Calculated properties

tetragonal ordered Mg0.2Hg0.8O (space group I-4) by DFT (LDA) -> volume 15.8 Å³ per atom
monoclinic Pb2VO2(SeO3)2Cl (space group P2_1) by DFT-PBEsol -> volume 15.6 Å³ per atom [experiment: volume = 15.75 Å³/atom (293 K, diffraction)]
orthorhombic LaOS (space group Cmce) by DFT (r2SCAN) -> volume 19.6 Å³ per atom [experiment: volume = 19.43 Å³/atom (diffraction)]
triclinic Ca(PF6)F (space group P-1) by DFT (r2SCAN) -> volume 11.8 Å³ per atom
cubic PdAsTe (space group P2_13) by DFT (r2SCAN) -> volume 21.5 Å³ per atom
BaPbSe2 (space group P63/mmc) by DFT-PBEsol -> volume 31.5 Å³ per atom
orthorhombic ordered Hg0.5Cd0.5Se (space group Pmn2_1) by r²SCAN+rVV10 -> volume 28.7 Å³ per atom
tetragonal Cu4AuPO4 (space group I-4) by r²SCAN+rVV10 -> volume 13.1 Å³ per atom
orthorhombic NiVTe5 (space group Cmcm) by r²SCAN+rVV10 -> volume 25.3 Å³ per atom
orthorhombic Sc2SSe2 (space group Immm), under biaxial strain of -1.5% in the (001) plane by MS0 -> volume 23.3 Å³ per atom
Mn2Co2Al7 (space group C2/m) by DFT (r2SCAN) -> volume 13.6 Å³ per atom
K2HI (space group Pnma) by r²SCAN+rVV10 -> volume 32.1 Å³ per atom
monoclinic Ag2CoGe2Te5 (space group Cm) by r²SCAN+rVV10 -> volume 25.8 Å³ per atom
MnNi14Zn (space group Amm2) by DFT (r2SCAN) -> volume 10.8 Å³ per atom
rhombohedral Cs2K2BeAs2 (space group R-3m) by DFT (r2SCAN) -> volume 39.3 Å³ per atom
A15 Zr3Au, under biaxial strain of +3% in the (111) plane by DFT (r2SCAN) -> volume 21.5 Å³ per atom [experiment: unstrained Zr3Au (Pm-3n): volume = 20.64 Å³/atom (diffraction)]
tetragonal ordered ZnSe0.2S0.8 (space group I-4) by DFT (r2SCAN) -> volume 20.2 Å³ per atom
orthorhombic Mg4ZnGa2 (space group Cmcm) by DFT (r2SCAN) -> volume 19.6 Å³ per atom
rhombohedral Ca2Pd3Si (space group R-3m) by WC -> volume 17.8 Å³ per atom
rhombohedral Cs4Na2ScGaF12 (space group R-3m) by DFT (r2SCAN) -> volume 17.5 Å³ per atom
tetragonal Zr2Ge (space group I4/mcm) by DFT (r2SCAN) -> volume 20.0 Å³ per atom
TlNiIO6 (space group P312) by DFT (r2SCAN) -> volume 12.1 Å³ per atom
TeO2 (space group Pbcn) by r²SCAN+rVV10 -> volume 16.8 Å³ per atom [experiment: TeO2 (P41212): volume = 14.66 Å³/atom (diffraction)]
monoclinic Ba4Au2N (space group P2_1/m) by DFT (r2SCAN) -> volume 37.6 Å³ per atom